Computed values

Li9Zn2P2F7 (P4/nmm) was studied in a learned potential, at 300 K with vibrations, on a structure that the potential relaxed and DFT didn't, where its V(300 K) from an ML potential including phonons equals 10.74 Å3/atom.

Within r²SCAN+rVV10, AlThTe3 (R-3) is found to have a computed band gap of 0.97 eV.

LiSnN (R-3m) was studied in r2SCAN, where its density equals 5.18 g/cm³, its energy above the convex hull of competing phases equals 99 meV/atom and its cohesive energy Ec equals 3.40 eV/atom.

Within PBE+D3(BJ), a 2D form of claudetite I (arsenic(III) oxide) (2L) is found to have a cleavage energy of 0.31 J/m^2.

Within r2SCAN, TiTa3B2N2 (Amm2) is found to have a ΔHf of -1.16 eV/atom.

LaInSb2 (Cmcm) was studied in r2SCAN, where its magnetization M equals 0.00 μB/atom.

LaScCd2In2 (P3m1) was studied in PBEsol, where its magnetization M equals 0.00 μB/atom.

ZrMoN2 (P-3m1) was studied in MACE-MPA-0 (machine-learned potential), where its Voigt–Reuss–Hill shear modulus equals 110.1 GPa, its Young's modulus (Voigt–Reuss–Hill average) equals 291.2 GPa, its elastic constant C11 equals 376.3 GPa, its elastic constant C12 equals 178.9 GPa, its elastic constant C13 equals 224.7 GPa and its elastic constant C33 equals 501.3 GPa.

Experimentally, unstrained K (Im-3m) has a resistivity of 7.19 μΩ cm (electrical conductivity). potassium (K) (Im-3m) (under uniaxial strain of -1% in the [110] direction) was studied in PBEsol, where its electron-phonon resistivity at 300 K equals 6.2 micro-ohm cm.

Within AM05, vacancy-ordered double perovskite cesium tin(IV) chloride (-1% (001) biaxial strain) (remark: doubtful) is found to have a directionally averaged hole effective mass (harmonic mean) of 1.985 mₑ.

AgBrCl (P-1) (wavelength: 633, thickness: 10) was studied in r2SCAN, where its b* component in CIE L*a*b* color space equals 8, its C* equals 9, its solar absorptivity of a planar surface equals 63 %, its visible light transmission (VLT) at 10 nm film thickness equals 68 %, its energy width of the hyperbolic regime equals 1.36 eV and its reflectance difference between polarizations at 633 nm equals 50 points.

WC-type zirconium monosulfide (P-6m2) was studied in LDA (remark: without LO-TO splitting), where its highest-frequency Γ mode without LO–TO splitting equals 337 cm-1.

As measured, InSe (phase not stated) has a formation enthalpy of -118 kJ/mol (298.15 K). Within r²SCAN+rVV10, monoclinic indium monoselenide is found to have a ΔHf of -0.64 eV/atom.

Within r2SCAN, Cs2CoVO5 (P21) is found to have a density of 4.08 g/cm³, an energy above the convex hull of competing phases of 71 meV/atom and a cohesive energy Ec of 4.86 eV/atom.

ReSbO6 (R-3) was studied in HSE06, where its computed band gap equals 3.06 eV.

When Pb2Bi2Te5 (P-3m1) is measured, the formation enthalpy is -225 kJ/mol. Pb2Bi2Te5 (P3m1) was studied in r²SCAN+rVV10, where its ΔHf equals -0.34 eV/atom.

Within r²SCAN+U+rVV10, LiMnSi2O6 (Cmce) is found to have a density of 3.33 g/cm³ and an energy above the convex hull of competing phases of 49 meV/atom.

half-Heusler TiNiGe (F-43m) was studied in LDA, where its directionally averaged hole effective mass (harmonic mean) equals 0.877 mₑ, its Voigt–Reuss–Hill shear modulus equals 95.54 GPa, its Young's modulus (Voigt–Reuss–Hill average) equals 242.1 GPa, its elastic constant C11 equals 283.8 GPa and its elastic constant C12 equals 118.0 GPa.

Within r2SCAN, Li4TaAs3 (Ibca) is found to have a computed band gap of 1.15 eV.

Mg2PCl (I-42d) was studied in r2SCAN, where its r2SCAN electronic dielectric constant equals 4.35.

Within PBE, cubic double perovskite Ba2SmIrO6 is found to have a volume of 15.4 Å3/atom.

Within r2SCAN, TiCu2Al (Fm-3m) (at 16 GPa) is found to have an average DOS within approximately ±0.2 eV of the Fermi level of 0.374 states/eV per atom and a mean Fermi velocity ⟨vF⟩ of 5.500 10⁵ m/s.

La2O2Se (P-3m1) (+1.5% uniaxial strain along [0001]) was studied in PBEsol (remark: doubtful), where its electron effective mass m* equals 0.84 mₑ.

Ca3Ga3SnGe2H3 (R3) was studied in PBEsol, where its polycrystalline longitudinal sound velocity equals 4.766 km s⁻¹, its speed of sound (shear waves, polycrystal) equals 2.908 km s⁻¹ and its θD^el equals 365.8 K.

Within PBEsol, Co replacing Li (CoLi) in KLiTe (P4/nmm) (12.5% Co-doped, under +1.5% (001) epitaxial strain) is found to have a total magnetization of the cell of 2 μ_B and a largest atomic spin magnetic moment of 1.726 μ_B.

Cu3Ni (P-6m2) was studied in PBEsol, where its volume equals 11.1 Å3/atom.

When LaAlO3 (R-3c) is measured, the thermal conductivity is 9 W/(m K) (295 K), the thermal conductivity is 0.32 W/(cm K), or 32 W/(m K) (single crystal, substrate at superconducting YBCO bolometer operating temperature) and the thermal conductivity is 11.5 W/(m K) (295 K, dc heated bar). rhombohedral LAO was studied in PBEsol, where its lowest zone-centre optic mode frequency (negative when imaginary) equals 30.10 cm-1, its direction-averaged lattice contribution to the thermal conductivity at 300 K equals 7.696 W/(m K), its κL perpendicular to c at 300 K equals 7.015 W/(m K), its lattice thermal conductivity in the c direction at 300 K equals 9.057 W/(m K) and its average κL at 300 K (isotopically pure) equals 7.703 W/(m K).

Within HSEsol, NaCuBe2As2 (P4/nmm) is found to have a computed direct band gap of 0.56 eV and a density of 4.69 g/cm³.

Within PBE+D3(BJ), a 2D form of SbAsP2 (P1) (2L) is found to have a cleavage energy of 0.71 J/m^2.

KNaAl2H8 (R-3) was studied in HSE06, where its computed direct band gap equals 6.29 eV.

HgBO2 (P-1) was studied in HSE06, where its computed direct band gap equals 3.54 eV.

Within r2SCAN, iron(II) perrhenate (FeRe2O8) (P-3m1) (remark: the magnetic order is undecided) is found to have a maximum local magnetic moment of 3.57 μ_B, a μ_0M_s of 0.26 T, an abs((N_↑ − N_↓)/(N_↑ + N_↓)) at EF of 100 % and an energy gain of the FM state over the most stable alternative spin configuration of 0.0 meV per magnetic atom.